We ran r2SCAN on Y2GaSi (space group P21/m) and found that its gallium electric field gradient (Vzz) is -4.96 ×10²¹ V/m², its asymmetry parameter η of the Ga EFG tensor is 0.86, its size of the Ga NMR quadrupolar coupling CQ is 20.5 MHz, its highest-frequency Ga NQR line is 11.5 MHz, its silicon electric field gradient (Vzz) is -1.70 ×10²¹ V/m² and its asymmetry parameter η of the Si EFG tensor is 0.44.
When GaAlFe (space group No. 43) is calculated with r²SCAN+rVV10, the V/N is 12 Å^3/atom.
When ordered Ba0.5Sr0.25Ca0.25O (space group No. 10) is calculated with rigid-ion Morse (force field), the V/N is 18 Å^3/atom.
When CuY2Se (space group No. 63) is calculated with r2SCAN, the minimum Cu–Cu interatomic distance is 2.65 angstrom and the minimum yttrium–selenium bond distance d_min is 2.86 angstrom.
When Pb2CaS3 (space group No. 71) is calculated with r²SCAN+rVV10, the net spin moment is 0.0 μB/atom.
As measured, Co2ZnO4 (Fd-3m) has a band gap of 1.3 eV (film, x-ray photoemission and absorption with optical spectroscopy). When spinel Co2ZnO4 is calculated with HSE06, the computed direct band gap is 4.03 eV and the computed fundamental gap including spin–orbit effects is 3.95 eV.
When amorphous Zr58N34Pd8 is calculated with r2SCAN (remark: a learned potential made the glass), the density ρ is 6.845 g/cm³, the average coordination number is 10.087, the avg. bond length is 2.824 angstrom and the formation energy per atom is -1.176 eV per atom.
We ran r²SCAN+SOC on InGaAl3Sb5 (space group Imm2) and found that its V/N is 30 Å^3/atom.
We ran r2SCAN on KRb3Zn2Se4 (space group Cm) (remark: doubtful) and found that its hole eff. mass (directional harmonic avg.) is 1.698 m_e.
When Na3B7O12 (space group P-1) is calculated with r2SCAN, the CBM effective mass is 0.66 m_e.
When double hexagonal close-packed Ce is calculated with r2SCAN, the L* is 88, the a* is -1, the b* is 1 and the colour coordinate C* (CIELAB) is 1.
We ran r²SCAN+rVV10 on PdK2I2Br2 (space group No. 25) and found that its energy above the convex hull is 64 meV per atom, its cohesive energy per atom is 2.92 eV per atom, its density ρ is 3.90 g/cm³ and its ΔEf with SOC is -1.175 eV per atom.
When La2MnSi2 (space group C2/m) is calculated with r2SCAN, the manganese electric field gradient (Vzz) is 1.13 ×10²¹ V/m², the asymmetry parameter η of the Mn EFG tensor is 0.28, the size of the Mn NMR quadrupolar coupling CQ is 9.05 MHz and the highest-frequency Mn NQR line is 2.67 MHz.
We ran r2SCAN on Nb5RbO13 (space group No. 57) and found that its net spin moment is 0.0 μB/atom.
When MgCa2SrO4 (space group No. 65) is calculated with PBEsol (remark: doubtful: the cell and its end members may not have kept one structure), the Ca3MgO4–Sr3MgO4 mixing energy (Cmmm endmembers as reference) is -4.187 meV per atom.
We ran r2SCAN on Mg2SnS4 (space group Pnma) and found that its tin electric field gradient (Vzz) is -3.75 ×10²¹ V/m² and its asymmetry parameter η of the Sn EFG tensor is 0.72.